First ionisation energy
- Li: 5.39 eV
- Be: 9.32 eV
- B: 8.30 eV
- C: 11.26 eV
- N: 14.53 eV
- O: 13.62 eV
- F: 17.42 eV
- Ne: 21.56 eV
- Na: 5.14 eV
- Mg: 7.65 eV